{"formula": "Ru₂TaIn", "sg": "#225", "xc": "DFT-HSE06", "bulk modulus in HSE06 [GPa]": 250, "shear modulus in HSE06 [GPa]": 139, "Young's modulus in HSE06 [GPa]": 352}
{"formula": "chernovite (yttrium arsenate)", "xc": "DFT-HSE06", "bulk modulus in HSE06 [GPa]": 136, "shear modulus in HSE06 [GPa]": 60, "Young's modulus in HSE06 [GPa]": 156, "observed": "bulk modulus = 142 GPa (zircon, powder, 300 K, high-pressure XRD)"}